Calculated properties

Compound	Symmetry	System	Theory	Sommerfeld constant [mJ/(mol K²)]	expt.
Ti₃Pt	Pm3̄m	-	PBEsol+DMFT	16.968	-
NiIr5	P-6m2	on the lattice of NiCu5	PBEsol+DMFT	14.136	-
LaCoPdP2	-	(110) film, about 8 Å thick ({100} on the underlying tetragonal axes)	PBEsol+DMFT	9.540	-
MgScTi	P3m1	-	PBEsol+DMFT	7.701	-
Sc₂Ti₂ReAl₃	I4̄m2	-	PBEsol+DMFT	3.408	-
LaNiSn	P4/nmm	-	PBEsol+DMFT	4.395	LaNiSn (Pnma): Sommerfeld coefficient = 11.4 mJ/(mol K²) (at low temperatures, from the heat capacity)
Fe3GaSi2	P6/mmm	-	PBEsol+DMFT	99.90	-
Zr3TiN4	Pmm2	-	PBEsol+DMFT	5.776	-